Calculated properties

With DFT-PBEsol, we obtain for tetragonal La2PdPtGa4Al8 [I4/mmm] an enthalpy of formation of -0.68 eV per atom.

With r²SCAN+rVV10, we obtain for hexagonal BaP [P-62m] an enthalpy of formation of -1.24 eV per atom.

With r²SCAN+rVV10, we obtain for Hg3SnSe2F6 [P-3m1] an enthalpy of formation of -1.69 eV per atom.

Calculations on Cs3Tl2NpCl9 [P-3m1] with r²SCAN+rVV10 yield an enthalpy of formation of -1.99 eV per atom.

Calculations on monoclinic CHF2KO4S2 [P2_1/c] with r²SCAN+rVV10 yield an enthalpy of formation of -1.34 eV per atom.

With DFT (r2SCAN), we obtain for monoclinic Ca3RuInP4 [Cm] an enthalpy of formation of -1.05 eV per atom.

With hybrid DFT (HSE06), we obtain for tetragonal Ta4RuCo [I422] an enthalpy of formation of -0.13 eV per atom.

Calculations on hexagonal Zr2MoB6 [P6/mmm] with hybrid DFT (HSE06) (remark: doubtful: it includes the strain energy of another functional's geometry) yield an enthalpy of formation of -0.82 eV per atom.

Calculations on hexagonal Ba2Cu6As3 [P-62m] with DFT (r2SCAN) yield an enthalpy of formation of -0.48 eV per atom.

With DFT (r2SCAN), we obtain for tetragonal FeRh2Ir [I-4m2] an enthalpy of formation of -0.10 eV per atom.

With PET-OMat-S (machine-learned potential), we obtain for MgHg2Sn2Se5 [R3m] an enthalpy of formation of -0.42 eV per atom.

Calculations on cubic LiRh2Al [Fm-3m] with OFR2 yield an enthalpy of formation of -0.62 eV per atom.

Calculations on monoclinic ordered Cd0.75Zn0.25S0.5Te0.5 [Pm] with hybrid DFT (HSE06) yield an enthalpy of formation of -0.65 eV per atom.

With DFT (r2SCAN), we obtain for orthorhombic HoCrO3 an enthalpy of formation of -3.25 eV per atom.

With DFT (r2SCAN), we obtain for orthorhombic NbZnGa [Amm2] an enthalpy of formation of -0.34 eV per atom.

With r²SCAN+rVV10, we obtain for orthorhombic Ce2NSBr2 [Pmc2_1] an enthalpy of formation of -2.04 eV per atom.

Calculations on cubic Mg6Zn2N [Fm-3m] with DFT (r2SCAN) yield an enthalpy of formation of -0.25 eV per atom.

Calculations on cubic LiTaO3 [P2_13] with DFT (r2SCAN) yield an enthalpy of formation of -2.90 eV per atom. As measured, LiTaO3 (hexagonal, R3c) has a formation enthalpy of -1419.2 kJ/mol (298 K).

With r²SCAN+rVV10, we obtain for SiSe2 [P21/c] an enthalpy of formation of -0.50 eV per atom. Measurements on SiSe2 (Ibam) find a formation enthalpy of -180 kJ/mol (298 K, thermochemical tables).

Calculations on monoclinic GeOSe [Cc] with DFT (r2SCAN) yield an enthalpy of formation of -0.95 eV per atom.

With DFT (r2SCAN), we obtain for monoclinic BaAgScS3 [P2_1/m] an enthalpy of formation of -1.78 eV per atom.

With r²SCAN+rVV10, we obtain for fluorite-type SrCl2 [Fm-3m] an enthalpy of formation of -2.92 eV per atom. Measurements on it find a formation enthalpy of -829 kJ/mol (298 K).

Calculations on MnIr4 [I4/m] with DFT (r2SCAN) (remark: not the ground state) yield an enthalpy of formation of -0.17 eV per atom.

Calculations on HoInSnCl6 [P312] with r²SCAN+rVV10 yield an enthalpy of formation of -1.79 eV per atom.

With DFT (r2SCAN), we obtain for hexagonal Y2RhSi3 [P6/mmm] an enthalpy of formation of -1.00 eV per atom.

Calculations on Lu3Sc3TaO12 [R3] with hybrid DFT (HSE06) yield an enthalpy of formation of -3.41 eV per atom.

Calculations on Y2C electride with hybrid DFT (HSE06) (remark: doubtful: it includes the strain energy of another functional's geometry) yield an enthalpy of formation of -0.42 eV per atom.

With MS-PBEl, we obtain for hexagonal ordered TiIrSi0.5Ge0.5 [P-6m2] an enthalpy of formation of -0.82 eV per atom.

With LAK, we obtain for Heusler Ru2MnGe an enthalpy of formation of -0.37 eV per atom.

Calculations on tetragonal K4OI2 [I4/mmm] with DFT (LDA) (remark: doubtful: it includes the strain energy of another functional's geometry) yield an enthalpy of formation of -1.59 eV per atom.

Calculations on L21 Ni2MnSn with vdW-DF2 yield an enthalpy of formation of -0.02 eV per atom. In the lab, it shows a formation enthalpy of -119 kJ/mol (by high-temperature direct reaction calorimetry).

With DFT (r2SCAN), we obtain for rhombohedral UReB4 [R-3m] an enthalpy of formation of -0.42 eV per atom.